Compound	Symmetry	Case	Method	Remark	Result	measured
Bi4Pb4Se5Te5	Pm, no. 6	+1.6% equibiaxial strain in (001)	HSE06@PBE	-	theoretical smallest direct gap 0.940 eV	-
Rh5WZr6	Immm, no. 71	-	r2SCAN	-	field gradient Vzz (W) -1.83 ×10²¹ V/m²; field gradient's asymmetry (W) 0.15	-
CuPt5Sc4	P4/mmm, no. 123	-	r2SCAN	-	field gradient Vzz (Cu) 5.30 ×10²¹ V/m²; field gradient's asymmetry (Cu) 0.00; quadrupole coupling size (Cu) 28.2 MHz; highest NQR line (Cu) 14.1 MHz	-
Nb4H3Se2S6	P-6m2, no. 187	-	r²SCAN+rVV10	the magnetic order is undecided	largest atomic moment 0.44 μB; magnetisation 0.04 T; size of the spin polarisation at Fermi level 68 %; lead of parallel spins over the best other order -3 meV per magnetic atom	-
SnZnF6	R-3, no. 148	n-type carriers	HSE06 + spin-orbit coupling	-	highest power factor over relaxation time (300 K) 3.1 ×10¹⁰ W/(m K² s); highest power factor over relaxation time (600 K) 8.6 ×10¹⁰ W/(m K² s); highest power factor over relaxation time (900 K) 15 ×10¹⁰ W/(m K² s)	-
CH3KN2O	Pbca, no. 61	-	r²SCAN+rVV10	-	bulk over shear modulus 2.14; longitudinal sound speed 4.58 km/s; transverse sound speed 2.46 km/s; mean sound speed 2.75 km/s; Debye temperature 374 K; minimum lattice thermal conductivity 1.1 W/(m K)	-
Sc5Sb2As2	Cmce, no. 64	-	r2SCAN	-	states at Fermi level with spin-orbit coupling 0.57 per eV per atom	-
PbBrI	R-3m, no. 166	under an applied pressure of 3 GPa	HSE06+D3	-	change in volume -14.71 %	-
Y3NbO7	C2221	-	r2SCAN	-	electron density of states mass 1.7 m_e; effective density of conduction states at 300 K 5.6e+19 per cm³; distance to the next conduction band 0.10 eV; hole mass 2.0 m_e; hole density of states mass 2.2 m_e; effective density of valence states at 300 K 8.1e+19 per cm³	-
Sr5Si3	I4/mcm, no. 140	-	r2SCAN	-	volume 32.3 Å³ per atom	volume = 32.17 Å³/atom (298 K, diffraction)
Rb3AlF6	C2/m	-	r2SCAN	-	mean Bader basin volume (Rb) 25.4 Å³; mean Bader basin volume (Al) 3.0 Å³; mean Bader basin volume (F) 15.7 Å³	-
Mg3NiO4	Pm-3m	-	Boltzmann equation in r²SCAN+U	without scattering by spins	ratio of the best direction's lattice thermal conductivity to the worst's at 600 K by the Boltzmann equation in r2SCAN+U 1.00; lattice thermal conductivity in its worst direction at 600 K by the Boltzmann equation in r2SCAN+U 16.96 W/(m K); mean lattice thermal conductivity in r2SCAN+U at 600 K 16.96 W/(m K)	-
Ta2TiC2	C2/c, no. 15	-	r2SCAN	-	volume 12.7 Å³ per atom	-
Ag4Sr2Sb3As	P-4m2, no. 115	-	r²SCAN+rVV10	-	formation energy -0.48 eV per atom	-
TiHfC2	R-3m, no. 166	-	r2SCAN	-	formation energy -0.99 eV per atom	-
Pb2Ge3	Imma, no. 74	-	r2SCAN	-	density of states within about 0.2 eV of the Fermi level 0.167 states/eV per atom	-
Sr2CoTaO6	Fm-3m	-	r²SCAN+U	-	mean electron effective mass 0.70 electron masses	-
Al11AgO17	Cmcm, no. 63	-	r²SCAN shifted to the HSE06 gap	-	onset of direct absorption at 1 per μm 5.62 eV; theoretical onset above band gap 0.62 eV; onset of direct absorption at 10 per μm 6.72 eV; direct absorption at 589 nm 0.00 per μm; efficiency of an ideal solar cell 0.5 μm thick by direct absorption 0.0 %	-
film of titanium aluminide (001) on gallium phosphide (100), lattice match 2	-	-	r²SCAN+rVV10	-	shortest distance across 2.44 Å; interface dipole -1.54 eV	-
Sr2NBr	R-3m	(10-14) surface, ending in Sr over NBr	r2SCAN	-	filled surface states above valence top 0.11 eV; empty surface states below conduction bottom 0.29 eV; tensile surface stress averaged over directions 1.0 N/m	-
C8H5Cl2NO	P2_1/c, no. 14	-	r²SCAN+rVV10	-	electron mass (at 2° from c) 1.1 m_e; electron mass (along b) 1.9 m_e; electron mass (at 2° from the normal to the bc plane) 4.9 m_e	-
Al2Co3Mo	P4/mmm, no. 123	-	optPBE-vdW	-	theoretical band gap 0.00 eV	-
C10H8O6Pb	C2/c, no. 15	-	r²SCAN+rVV10	-	mean electron effective mass 3.30 electron masses	-
Fe4TmSi2	Pnnm, no. 58	-	r2SCAN	-	density 7.64 g/cm³; energy above competing phases 12 meV/atom; states at Fermi level 0.41 per eV per atom	-